Formula & Symmetry & System & Theory & Remark & Result & observed \\
\hline
columbite-type manganese(II) tantalate & - & - & r2SCAN+U & - & average volume per atom 12 Å³ per atom & volume = 11.71 Å³/atom (diffraction) \\
Ba2NdSbO6 & R-3 & Sb on the Nd site (Sb_Nd) & r2SCAN with HSE06 band edges & - & ZPL (e⁻ capture at q = +1) 3.20 eV; structural relaxation energy after a defect of charge +1 captures an electron 0.95 eV; mean phonon energy of the q → q − 1 electron-capture transition with q = +1 66 meV; lower-bound estimate of the Huang–Rhys parameter S for electron trapping in charge state +1 14.4; classical barrier for nonradiative electron capture in the +1 charge state 1.34 eV; emission maximum assuming radiative electron capture by a center of charge +1 2.25 eV & - \\
Cu2Ga4O7 & C2/m & (511) surface & r2SCAN+U+rVV10 & - & γ_surf 1.3 J/m² & - \\
silver metasilicate & P212121 & - & r²SCAN & signs depend on the cell's orientation & r52 (ionic) 0.37 pm/V; r41 (ionic) 0.17 pm/V; r63 (ionic) 0.04 pm/V & - \\
SrCaPd4 & F-43m & - & r²SCAN & - & formation energy per atom -0.7 eV/atom & - \\
RbAlF4(001) (P4/mbm) covered by ScAlN2(010) (Pmc21) [wurtzite (10-10)] & - & - & r2SCAN+rVV10 with HSE06 band edges & - & valence band offset of ScAlN2 with respect to RbAlF4 4.38 eV; conduction band offset of ScAlN2 with respect to RbAlF4 -1.07 eV & - \\
In2PAs & Cm & Mg replacing In (Mg_In) (site 1 of 8), 1 in 16 & r2SCAN+rVV10 & doubtful: it includes the strain energy of another functional's geometry & energy of substitution 0.2 eV & - \\
V3Ag4 & P6/mmm & - & PET-MAD-S 1.6 (machine-learned potential) & - & lowest optical phonon frequency at Γ (imaginary shown as negative) 81.34 cm-1 & - \\
Ag(111)/CaF2(110) interface & - & - & r2SCAN+rVV10 & - & vertical distance across the interface 2.75 Å & - \\
zinc-blende GaSb & F-43m & (100) surface, ending in half a plane of Ga over Sb, from the bulk band edges & r2SCAN+rVV10 & - & surface ionisation energy 4.4 eV & GaSb (F-43m): surface ionisation energy = 4.8 eV (photoemission threshold) \\
La5AlSi2O13 & Pm & - & r²SCAN & - & incompressibility 129 GPa & - \\
Co4Ni4AsP3 & I4mm & at 5 GPa & PBEsol & - & electronic DOS in a window of about ±0.4 eV centered on the Fermi energy 0.380 states/eV per atom & - \\
ZrGe(010) (Pnma) deposited on GeTe(110) (Fm-3m) & - & - & r2SCAN+rVV10 & this method failed a lab check: work of separation & interface separation energy 1.57 J/m² & - \\
CaAg4Zn2 & I4/mmm & - & r²SCAN & - & bare conduction-electron plasma energy Ep 6.04 eV; lowest unscreened intraband plasma energy over electric-field directions 5.89 eV; energy of the lowest-lying plasmon 7.62 eV; Q_LSP (−ε′/ε″) at 633 nm 1.5; solar absorptivity of the opaque material 23 %; light transmittance τv of a 10 nm layer 32 % & - \\
Ba3Si4Se & Pnma & neutral Se vacancy, Se-rich & r²SCAN & - & E_form 4.8 eV & - \\
CsCdNpTe3 & Cmcm & - & r2SCAN+rVV10 & - & hull distance 0.0 meV atom⁻¹; atomisation energy per atom 3.59 eV/atom; calculated density 6.27 g/cm3; spin-orbit-corrected formation energy per atom -1.124 eV/atom & - \\
Tl3HoSb2S6 & C2/m & - & r2SCAN+rVV10 & - & formation energy per atom -0.8 eV/atom & - \\
Sc8Fe2Pt & C2/m & - & r²SCAN & - & maximum sphere-projected spin moment 1.94 μ_B & - \\
Cu2NiO2 & C2/c & - & r²SCAN & - & site-averaged Ni spin moment (incl. induced contributions) 2 μ_B & - \\
Ca8Au2Al & C2/m & - & r²SCAN & - & minimum Ca–Au interatomic distance 3.04 Å; minimum Ca–Al interatomic distance 3.28 Å & - \\
MnGa12 & Im-3m & - & r²SCAN & - & shear modulus G 41.8 GPa; Young's modulus E 104 GPa; lateral contraction ratio ν 0.24; calculated density 6.46 g/cm3; K 67.0 GPa; universal anisotropy index A^U 0.09 & - \\
Ga2V2O7 & C2/c & - & r2SCAN+U & without LO-TO splitting & highest optical phonon frequency at Γ 890 cm-1 & - \\
Sr2LaRuO6 & P4/mmm & - & r²SCAN & - & computed E_gap 0.0 eV & - \\
arsenous iodide & R-3 & Ge replacing As (Ge_As) & the study of a defect (r2SCAN+rVV10, against HSE06's band edges, with one trapped carrier's self-interaction removed) & - & formation energy of the defect with the Fermi level at mid-gap, under growth conditions that favour it 0.04 eV & - \\